Computed values

monoclinic LiSi2BO6 (space group No. 4) was studied in HSE06, where its calculated band gap E_g equals 7.61 eV.
monoclinic ordered GaTa0.5Nb0.5O4 (space group No. 8) was studied in PBEsol, where its calculated band gap E_g equals 3.71 eV.
orthorhombic Cu2SrO3 (space group No. 65) (ε = +3% along [001], all other strain components zero) was studied in HSE06, where its calculated band gap E_g equals 0.00 eV.
tetragonal SnIn2Se (space group No. 122) was studied in M06-SX, where its calculated band gap E_g equals 0.21 eV.
triclinic PbAgH2Cl8 (space group No. 2) was studied in HSE06, where its calculated band gap E_g equals 1.69 eV.
Within GW (G0W0@r2SCAN), CaZnOTe (space group P63mc) is found to have a calculated band gap E_g of 2.88 eV.
Within BEEF-vdW, cubic PtMoNbTi (space group No. 216) (same cell size and shape as TiNbMoCo) is found to have a calculated band gap E_g of 0.00 eV.
Within r2SCAN, SnGe2SeTe2 (space group Cm) (+1.5% uniaxial strain along [010], other dimensions held) is found to have a calculated band gap E_g of 0.50 eV.
Within HSE06, Ce2Ac3UN6 (space group C2/m) is found to have a calculated band gap E_g of 0.00 eV.
Within optPBE-vdW, tetragonal PbSnZn2Sb4 (space group No. 82) (pressurized to 1.5 GPa) is found to have a calculated band gap E_g of 0.00 eV.
cubic double perovskite TaCrSr2O6 (↑↓↑↓ spin stacking of (111) planes) was studied in r2SCAN0, where its calculated band gap E_g equals 5.88 eV.
Within r2SCAN, orthorhombic VInO4 (space group No. 65) is found to have a calculated band gap E_g of 0.92 eV.
triclinic Rb4SiO4 (space group No. 2) was studied in HSE06@PBE, where its calculated band gap E_g equals 4.28 eV.
Within MS0, hexagonal AlPd3 (space group No. 194) is found to have a calculated band gap E_g of 0.00 eV.
Within WC, hexagonal Hf2GeN (space group No. 194) (biaxially strained by +2.4% in the (0001) plane) is found to have a calculated band gap E_g of 0.00 eV.
rhombohedral W2Ag3Na3O6F6 (space group No. 148) was studied in r2SCAN, where its calculated band gap E_g equals 2.78 eV.
Within r2SCAN, orthorhombic NiBaC2 (space group No. 38) is found to have a calculated band gap E_g of 0.42 eV.
HfZrCuAuSn4 (space group Pmm2) was studied in LDA, where its calculated band gap E_g equals 0.00 eV.
Within HSE06, Bi4WMoO12 (space group P21) is found to have a calculated band gap E_g of 3.23 eV. In experiments on Bi4WMoO12 (alloy, Pca21), the band gap is 2.59 eV (diffuse reflectance).
Within HSE06, MnSO4 (space group Pmn21) is found to have a calculated band gap E_g of 6.11 eV.
Within BEEF-vdW, Nb5As (space group Cmmm) is found to have a calculated band gap E_g of 0.00 eV.
trigonal Ti2N2Se (space group No. 164) was studied in HSE06, where its calculated band gap E_g equals 0.00 eV.
Within HISS, the (10-11) facet of hexagonal GeO2 (3.4 Å thick layer) is found to have a calculated band gap E_g of 3.02 eV. Measurements on bulk GeO2 (hexagonal, quartz type, P3121) find a band gap of 6.6 eV.
Within r2SCAN, BaGaSbO5 (space group C2/c) is found to have a calculated band gap E_g of 2.68 eV.